ZrSi3C4 in Amm2, No. 38 by GGA-PBEsol -> θ_D^el 672.2 K, direction-averaged hole mass m_h (harmonic mean) 1.250 m₀
LiPdPt6 in Fm-3m, No. 225 by r²SCAN -> plasma frequency 6.28 eV, Fermi velocity v_F (rms) 4.46 ×10⁵ m/s, figure of merit ρ_0λ 6.47 ×10⁻¹⁶ Ω m²
ordered Hg0.5Cd0.5Te in I-42d, No. 122 by r²SCAN+rVV10 -> energy above hull (E_hull) 5 meV atom⁻¹, crystal binding energy relative to isolated atoms 2.10 eV atom⁻¹, calculated density 6.81 g/cm3, SOC-corrected formation energy -0.339 eV atom⁻¹
TiN, under biaxial strain of +2.4% in the (111) plane by r²SCAN -> volume per atom 10 Å3/atom; vs measured: unstrained TiN (Fm-3m): volume = 9.49 Å³/atom (diffraction)
Zr2Co in Immm, No. 71 by r²SCAN -> electronic DOS at the Fermi energy 0.98 per eV per atom
Mg2ZnSeTe2 in I-4m2, No. 119 by LDA -> ΔE_f -0.8 eV atom⁻¹
La2MgRh3Ge4 in P-4m2 by r²SCAN -> ρλ product along the least favorable axis 37.6 ×10⁻¹⁶ Ω m²
theta-CuAl2, temperature: 300 K by r²SCAN (remark: metallic, and in good metals electrons carry most of the heat; the lattice part leaves out scattering by electrons, so may be too high) -> electronic thermal conductivity κ_e at 300 K estimated using the Wiedemann-Franz law 130 W/mK, κ_lat 5.8 W/mK, phonon thermal conductivity of the isotopically pure crystal 5.8 W/mK, lattice thermal conductivity at a grain size of 100 nm 4.0 W/mK, thermal diffusivity of the lattice 2.2 mm²/s, C_V 2.62 MJ/(m³ K), anharmonic linewidth/frequency (heat-capacity-weighted, %) 2.2
bilayer with LaOI on top of BiOI by r²SCAN+rVV10 with HSE06 band edges (remark: this method failed a lab check: barrier for holes) -> valence band offset E_v(BiOI) − E_v(LaOI) 0.194 eV
La5PdTe4 in I4/mmm, No. 139 by r²SCAN+rVV10 -> reflectance at 450 nm 23 %, reflectance at 550 nm 24 %, reflectance at 633 nm 23 %, reflectance at 650 nm 22 %
Ti5Si3/CdS(0001) contact by r²SCAN with HSE06 band edges (remark: this method failed a lab check: a barrier's change between two contacts on one III–V crystal; this method failed a lab check: a barrier's change between two nitrides or other such compounds on Si or Ge) -> φ_Bn -0.84 eV, φ_Bp 3.01 eV
FeB4O7 in P21/m, No. 11 by r²SCAN+U -> asymptotic Curie temperature -14 K
SrZn2GaSi in I4mm, No. 107 by r²SCAN -> Ga–Si nearest-neighbor distance 2.49 Å, Zn–Si nearest-neighbor distance 2.56 Å, Sr–Si nearest-neighbor distance 3.26 Å
ordered Cd0.75Hg0.25Se0.25Te0.75 in P3m1, No. 156 by GGA-PBEsol (remark: without LO-TO splitting) -> top zone-centre optical mode 180 cm^-1
BaLaAgTe2S in Cmcm, No. 63 by r²SCAN+rVV10 -> average phonon frequency of the Ag atoms 81 cm^-1, average phonon frequency of the Ba atoms 79 cm^-1, average phonon frequency of the La atoms 106 cm^-1, average phonon frequency of the Te atoms 98 cm^-1, average phonon frequency of the S atoms 201 cm^-1
Zr2WRu3Si3 in Amm2 by PET-OMat-S (machine-learned potential) -> volume per atom 15 Å3/atom
Mn4NiIr2Ga in I-4m2, No. 119, (114) surface plane by r²SCAN -> workfunction 4.7 eV
La2FeN2 in I4/mmm, No. 139 by r²SCAN -> bulk modulus B 113 GPa
Mg2HgSe3 in Cc, No. 9 by GW (G₀W₀@r²SCAN) -> computed energy band gap 2.7 eV
ordered Cs0.5K0.5FeS2 in C2, No. 5 by r²SCAN+rVV10 -> occupation n_5p per Cs atom 6.0, band center ε_5p − E_VBM of occupied Cs states -7.87 eV, occupation n_3p per K atom 6.0, band center ε_3p − E_VBM of occupied K states -13.84 eV, occupation n_3d per Fe atom 6.3, band center ε_3d − E_VBM of occupied Fe states -3.65 eV
BeSnAsP in I212121, P vacancy by r²SCAN with HSE06 band edges -> (0/1+) thermodynamic transition level above the valence band edge 0.48 eV, (0/1+) thermodynamic transition level below the conduction band edge 0.90 eV, (1-/0) thermodynamic transition level above the valence band edge 0.85 eV, (1-/0) thermodynamic transition level below the conduction band edge 0.52 eV
HfNbAg in P4/nmm, No. 129, (001) surface plane, 9.6 Å slab by r²SCAN -> surface energy 3.2 J/m^2
TiFe2Co2Au in Imm2, +2% biaxial strain in the (001) plane, other dimensions held by EAM (force field) -> lowest zone-center optical phonon frequency (negative if imaginary) 70.15 cm^-1
CaPdCu2Ga4 in R-3m, No. 166 by r²SCAN -> computed energy band gap 0.0 eV
bilayer with BN on top of GaS by HSE06 with r²SCAN's spin-orbit shift -> computed band gap of GaS 3.30 eV, computed band gap of BN 5.65 eV
BaS3 in P-421m, electrons by r²SCAN+SOC -> Seebeck coefficient (1e+18 cm⁻³ doping, 900 K) -687 μV K⁻¹, Seebeck coefficient (1e+19 cm⁻³ doping, 900 K) -490 μV K⁻¹, Seebeck coefficient (1e+20 cm⁻³ doping, 900 K) -297 μV K⁻¹, Seebeck coefficient (1e+21 cm⁻³ doping, 900 K) -134 μV K⁻¹
Mn3Al10 in P63/mmc, No. 194, (0001) surface plane, terminated by 3 Al, with Mn3Al3 beneath by r²SCAN -> workfunction 4.0 eV
CaYAg2 in P4/mmm, No. 123 by r²SCAN -> occupation n_4d per Y atom 2.3, yttrium 4d band centre (filled states only, Fermi level at zero) -1.63 eV, occupation n_4d per Ag atom 9.8, silver 4d band centre (filled states only, Fermi level at zero) -5.08 eV
ThAu2Al2 in I4/mmm, No. 139 by r²SCAN -> volume per atom 20 Å3/atom
Pt5Au in P4/mmm, No. 123 by r²SCAN -> logarithmic derivative of the magnetic moment with respect to volume 6.89, bulk modulus of elasticity 240 GPa
LaCuAu4In2 in R-3m, No. 166 by r²SCAN -> electronic DOS at the Fermi energy 0.35 per eV per atom
Y3AgGeS7 in P63, No. 173 by r²SCAN shifted to the HSE06 gap -> zero-frequency electronic refractive index 2.61, ε_inf 6.81, refractive index at 589 nm 2.77, Δn(λ → ∞) 0.016, Δn(589 nm) 0.026, Abbe number (ν_d) 13